| formula | symmetry | case | functional | remark | result | experiment |
|---|---|---|---|---|---|---|
| ordered Ta0.5Nb0.5Si2 | C2/m | - | r²SCAN | - | ħω_p 5.55 eV; root-mean-square Fermi velocity 8.03 ×10⁵ m/s; ρλ 13.3 ×10⁻¹⁶ Ω m²; ħω_p,min 4.74 eV; ħω_p (max) 5.93 eV; electrical resistivity times electron mean free path (ρ·λ) for transport along the best axis 11.8 ×10⁻¹⁶ Ω m² | - |
| strontium iridium germanide SrIr3Ge7 | R-3c | - | r²SCAN | - | absorptive part of the interband relative permittivity at 0.5 eV 30; absorptive part of the interband relative permittivity at 0.75 eV 20; absorptive part of the interband relative permittivity at 1 eV 13; absorptive part of the interband relative permittivity at 1.25 eV 21; absorptive part of the interband relative permittivity at 1.5 eV 21; absorptive part of the interband relative permittivity at 2 eV 20 | - |
| radium gadolinium molybdenum oxide Ra2GdMoO6 | I4/mmm | - | HSE06 | - | size of the largest magnetic moment inside any gadolinium atomic sphere 6.86 Bohr magnetons; size of the largest magnetic moment inside any molybdenum atomic sphere 0.50 Bohr magnetons | - |
| intermetallic Hf2Zn3Al3 | Pmmm | - | MS0 | doubtful: it includes the strain energy of another functional's geometry | formation enthalpy -0.4 eV per atom | Hf2Zn3Al3 (alloy, Pm-3m): formation enthalpy = -360.8 kJ/mol (300 K, direct drop calorimetry) |
| intermetallic Y2NiAu | Amm2 | - | r²SCAN | - | shortest Ni–Au bond length 2.76 Å; shortest Y–Ni bond length 2.91 Å; shortest Y–Au bond length 2.94 Å | - |
| Au2(SeO3)2(SeO4) | Cmc2_1 | Cu interstitial defect (Cu_i) | r²SCAN+rVV10 with HSE06 band edges | further charges may be stable | ZPL energy for electron capture by the +2 charge state 1.71 eV; E_rel (e⁻ capture at q = +2) 0.38 eV; mean phonon energy ħω for electron capture at q = +2 47 meV; classical ΔEb for nonradiative electron capture at charge +2 1.14 eV; emission peak energy for radiative electron capture in charge state +2 1.33 eV; free-to-bound emission linewidth at room temperature (electron capture in charge state +2) 0.37 eV | - |
| cesium sodium cadmium fluoride Cs2NaCdF6 | Fm-3m | pressurized to 4 GPa | r²SCAN | - | frequency of the lowest Γ-point optical mode (negative values denote imaginary frequencies) 79.75 cm⁻¹ | - |
| lanthanum palladium silver germanide La2Pd3AgGe4 | P-4m2 | - | r²SCAN | - | orbital-resolved DOS at EF for La 5d (eV⁻¹ per La atom) 0.57; orbital-resolved DOS at EF for La 4f (eV⁻¹ per La atom) 0.095; orbital-resolved DOS at EF for Pd 4d (eV⁻¹ per Pd atom) 0.25; orbital-resolved DOS at EF for Ag 4d (eV⁻¹ per Ag atom) 0.090; orbital-resolved DOS at EF for Ge 4s (eV⁻¹ per Ge atom) 0.054; orbital-resolved DOS at EF for Ge 4p (eV⁻¹ per Ge atom) 0.41 | - |
| Ca4Bi1.467As0.533O | I4/mmm | random alloy | r²SCAN+rVV10 | - | mixing energy per atom (ΔE_mix) 8.3 meV per atom; enthalpic interaction parameter 0.148 eV per shared site; mass density 4.93 g/cm³; V/V_Vegard − 1 0.4 % | - |
| intermetallic Ni3Rh2 | Immm | - | r²SCAN | - | electric field gradient Vzz at Rh 0.76 ×10²¹ V/m²; (Vxx − Vyy)/Vzz at the Rh site 0.39 | - |
| Pd2In | C2/m | - | r²SCAN | - | formation enthalpy -0.6 eV per atom | Pd2In (Pnma): formation enthalpy = -181.2 kJ/mol (powder, 320 K, liquid-tin solution calorimetry) |
| intermetallic ThCu4Au | F-43m | - | r²SCAN | - | spectral reflectance R(λ) at 450 nm 56 %; spectral reflectance R(λ) at 550 nm 63 %; spectral reflectance R(λ) at 633 nm 58 %; spectral reflectance R(λ) at 650 nm 57 % | - |
| silver copper tantalum sulfide AgCu2TaS4 | I-42m | - | r²SCAN shifted to the HSE06 gap | - | theoretical absorption onset relative to the band gap 0.32 eV; direct-transition absorption onset at α = 10 × 10⁴ cm⁻¹ 2.43 eV; α_direct at λ = 589 nm 2.8 per μm; ideal solar conversion efficiency of a 0.5 micron thick PV cell without phonon-assisted absorption 20.6 % | - |
| intermetallic MnRh2Pt | P4/mmm | - | r²SCAN | - | magnitude of ms(Mn) with SOC 3.86 Bohr magnetons | - |
| Rb2CdSiTe4 | C2 | - | DD-r²SCANH with spin-orbit coupling | - | energy by which the lowest direct gap exceeds the band gap with the DD-r2SCANH functional 0.37 eV | - |
| intermetallic Hf2VMoGa2 | P-4m2 | - | PET-OMat-S (machine-learned potential) | - | average volume per atom 17 Å^3/atom | - |